Calculated properties

1. zinc-blende CdTe (space group F-43m): Stillinger-Weber (force field) atomic volume 34 Å^3/atom [measured: volume 34.01 Å³/atom (diffraction)]
2. Cu1 Si3 Y2 (space group P-6m2): r²SCAN atomic volume 19 Å^3/atom
3. tungsten trioxide (space group P4/nmm): PET-OMAD-S (machine-learned potential) atomic volume 14 Å^3/atom [measured: volume 13.83 Å³/atom (diffraction)]
4. Li11Si6As5Te22 (space group C2): r2SCAN+rVV10 atomic volume 27 Å^3/atom
5. Al2 N1 P1 (space group P3m1): GGA-PBEsol atomic volume 15 Å^3/atom
6. copper(II) sulfide (space group F-43m): r²SCAN atomic volume 17 Å^3/atom [measured: CuS (P63/mmc): volume 16.82 Å³/atom (55 K, diffraction)]
7. ScMnCo2 (space group P4/mmm): r²SCAN atomic volume 13 Å^3/atom
8. Cu1 I4 Rb1 (space group P4_2/m): r²SCAN atomic volume 41 Å^3/atom
9. CdAlPS (space group Pmn21): r2SCANh atomic volume 22 Å^3/atom
10. Bi1 Li1 Te2 (space group R-3m): r2SCAN+D4 atomic volume 29 Å^3/atom
11. quadruple perovskite SrCu3Fe4O12 (space group Im-3): r²SCAN atomic volume 10 Å^3/atom
12. Ba1 Lu3 N5 Zr1 (space group P2_1/m): r²SCAN atomic volume 14 Å^3/atom
13. N1 P1 Th1 (space group Cmcm): HSE atomic volume 18 Å^3/atom
14. lutetium oxyfluoride (space group R-3m): optB86b-vdW atomic volume 14 Å^3/atom
15. AuAlSe2 (space group Ibam): r2SCAN+D4 atomic volume 24 Å^3/atom
16. CuAu-ordered GaAlN2: PBE+D3 atomic volume 11 Å^3/atom
17. Nowotny–Juza lithium zinc phosphide: r²SCAN atomic volume 16 Å^3/atom [measured: volume 16.08 Å³/atom (diffraction)]
18. Ti3B4N (space group R-3m): GGA-PBE atomic volume 9 Å^3/atom
19. C1 Hf1 N2 Nb2 (space group I4/mmm): GGA-PBEsol atomic volume 11 Å^3/atom
20. graphite (carbon) (space group P6_3/mmc), (0001)-plane biaxial strain: +1.2%: PBE+D2 atomic volume 9 Å^3/atom [measured: unstrained C (P63/mmc): volume 8.82 Å³/atom (diffraction)]
21. Sr(OH)2·H2O (space group Cm): r2SCAN+rVV10 atomic volume 10 Å^3/atom
22. SrClF (space group F-43m): vdW-DF-C09 atomic volume 22 Å^3/atom [measured: SrClF (P4/nmm): volume 19.74 Å³/atom (diffraction)]
23. FeAsSe (space group P21/c): GGA-PBEsol atomic volume 15 Å^3/atom
24. Cs3 S4 Ta1 (space group I-43m): r²SCAN atomic volume 38 Å^3/atom [measured: Cs3 S4 Ta1 (Pnma): volume 35.46 Å³/atom (153 K, diffraction)]
25. Al1 Co1 La2 O6 (space group R-3), spin-restricted: r2SCAN+U atomic volume 11 Å^3/atom
26. O6 Po1 Ti2 (space group P-31m): HSE atomic volume 12 Å^3/atom
27. RbLiSe (space group P4/nmm): r2SCAN+rVV10 atomic volume 26 Å^3/atom
28. Ba1 Cu2 Ga1 (space group R-3m): GGA-PBE atomic volume 23 Å^3/atom
29. Ag2 Cs4 Te3 (space group I-4): r²SCAN atomic volume 45 Å^3/atom
30. barium thiosilicate (space group P2_1/m): GGA-PBE atomic volume 29 Å^3/atom
31. MgZn2O3 (space group Imm2), +3% biaxial strain in the (001) plane: SevenNet-l3i5 (machine-learned potential) atomic volume 12 Å^3/atom
32. B3 N2 P1 (space group I-4m2): GGA-PBEsol atomic volume 8 Å^3/atom